First-principles data

crystal, space group, case, method, remark, result, experiment
corundum (alumina), -, complex of C incorporated on the O sublattice and Si incorporated on the Al sublattice (C_O–Si_Al), HSE06, C_O–Si_Al(+5) has rearranged away from the named sites; C_O–Si_Al(+5) may not be converged; the host may rearrange around C_O–Si_Al(+5), (5+/3+) transition level above the valence band 1.52 eV; (5+/3+) transition level below the conduction band 6.59 eV, -
CsKPtSe2, Imm2, -, r2SCAN+rVV10, -, convex hull distance ΔE_hull 27 meV per atom; cohesive energy E_c 3.69 eV per atom; density 5.92 g/cc; ΔH_f (incl. SOC) -1.033 eV per atom, -
AgAs3O8, "C2/m, #12", "(110) face, terminated by a half layer of AgAs over 2 O, from the bulk band edges", r²SCAN, -, surface ionization energy 6.38 eV, -
SiAsS, P-1, -, "AMSET without the carriers' screening of phonons (r2SCAN's bands fitted to HSE06's, with spin-orbit coupling)", -, "ratio of POP to total scattering rate for holes in the pristine crystal at T = 600 K 71 %; p-type power factor anisotropy at 600 K (AMSET, best-axis peak over worst-axis value at the same doping) 2.9; peak thermoelectric power factor (PF) for holes along the most favorable axis calculated with AMSET at 600 K 14.6 μW/(cm K²); σ (p = 10¹⁹ cm⁻³, 600 K, AMSET) 17 S/cm; AMSET carrier mobility at a p-type doping level of 10¹⁹ cm⁻³ and T = 600 K 11 cm²/(V s)", -
Cd2AlBiO6, R3, -, PBEsol, -, wavenumber of the lowest-lying optical phonon at the Brillouin zone centre (negative if imaginary) 104.8 1/cm, -
orthorhombic Li2NiO2, -, -, r²SCAN, -, lattice constant a 2.763 Å; cell parameter along the b axis 3.765 Å; c-axis length 8.846 Å; density 3.774 g/cc; average nearest-neighbor distance ⟨d_NN⟩ 1.900 Å, "a = 2.779, b = 3.743, c = 9.026 Å (diffraction, on the paper's own axes)"
Pd3Cu5, "Cmmm, #65", -, r²SCAN, -, shortest Pd–Cu distance 2.55 Å; Cu–Cu nearest-neighbor distance 2.60 Å, -
La2ZnIn8, "P4/mmm, #123", -, r²SCAN, -, reflectivity (450 nm) 66 %; reflectivity (550 nm) 73 %; reflectivity (633 nm) 74 %; reflectivity (650 nm) 74 %, -
MgPd2Al2, "P4/mbm, #127", -, r²SCAN, -, ε_2^inter(0.5 eV) 26; ε_2^inter(0.75 eV) 30; ε_2^inter(1 eV) 40; ε_2^inter(1.25 eV) 38; ε_2^inter(1.5 eV) 24; ε_2^inter(2 eV) 16, -
Cd4HgZnTe6, "P3m1, #156", uniaxially strained by +2% along [0001], r²SCAN, -, average volume per atom 34.5 Å3/atom, -
rock-salt sodium bromide, -, -, vdW-DF3-opt2, -, effective isotropic shear modulus μ 13.4 GPa; isotropic Young's modulus 33.7 GPa; ν_iso 0.253; second-order elastic constant C11 49.7 GPa; second-order elastic constant C12 9.2 GPa; second-order elastic constant C13 9.2 GPa, "shear modulus 11.6 GPa, Young's modulus 29 GPa, Poisson's ratio 0.264 (rock salt, 295 K, Hill average of single-crystal elastic constants, ultrasonic pulse), C11 39.7 GPa (300 K), C12 9.7 GPa (rock-salt, single crystal, 293 K)"
InGa5Se4S2, "Cm, #8", -, HSE06, -, computed lowest direct bandgap 2.13 eV; computed E_g^SOC 2.12 eV, -